DFT results

Crystal & Space group & measured & Functional & V/N [Å^3/atom] \\
\hline
Ti$_{2}$CoCu & P4/mmm & - & EAM (force field) & 14 \\
C6H8Li2O4 & P-1 & volume 9.01 Å³/atom (120 K, diffraction) & r²SCAN+rVV10 & 9 \\
MgSn2Se3 & P-3m1 & - & PBEsol & 25 \\
Ca$_{3}$Au$_{2}$In$_{3}$ & P-62m & - & r2SCAN & 25 \\
MgCdCr4Se8 & F-43m & - & r2SCAN & 22 \\
HfTiInGa & P4mm & - & PBEsol & 18 \\
HfZr4 & Immm & - & TM & 23 \\
LaNb$_{2}$O$_{6}$ & Pnma & - & r2SCAN & 13 \\